Calculated properties

1. tetragonal EuYPb6 in #123: r²SCAN theoretical bandgap 0.00 eV
2. orthorhombic Al3NbO7 in #62: DD-r2SCANH theoretical bandgap 5.36 eV
3. monoclinic AlIn3N3As in #6: LDA theoretical bandgap 0.00 eV
4. tetragonal TaVP2O10 in #99, under 6 GPa: PBEsol theoretical bandgap 1.37 eV
5. trigonal PbRuTeO6 in #149, -2% biaxial strain parallel to (0001): LDA theoretical bandgap 0.00 eV
6. orthorhombic HgBeTe2 in #26: HSE06 theoretical bandgap 1.37 eV
7. triclinic Mg(H2PO4)2·4H2O in #2: HSE06 theoretical bandgap 7.59 eV
8. barite-type PbCrO4: HSE06 theoretical bandgap 2.92 eV; vs measured: PbCrO4 (monazite, monoclinic P21/n, P21/c): band gap 2.3 eV (optical absorption)
9. MgCrVF6 in Pmn21: HSE06 theoretical bandgap 3.42 eV
10. trigonal HgCoPuO6 in #163: HSE06 theoretical bandgap 2.01 eV
11. monoclinic Mo2WPd3AlGe2 in #6: r²SCAN theoretical bandgap 0.00 eV
12. PNO in P-4: HSE06 theoretical bandgap 6.14 eV
13. BaTiTa2O8 in C2/m, on the lattice of BaTiV2O8: Hartree-Fock theoretical bandgap 13.62 eV
14. tetragonal CrPt4 in #87: HSEsol (remark: not the ground state) theoretical bandgap 0.00 eV
15. AlO(OH) in Cmc21: HSE06 theoretical bandgap 7.34 eV
16. monoclinic CrBr2 in #12: HSE06 theoretical bandgap 3.17 eV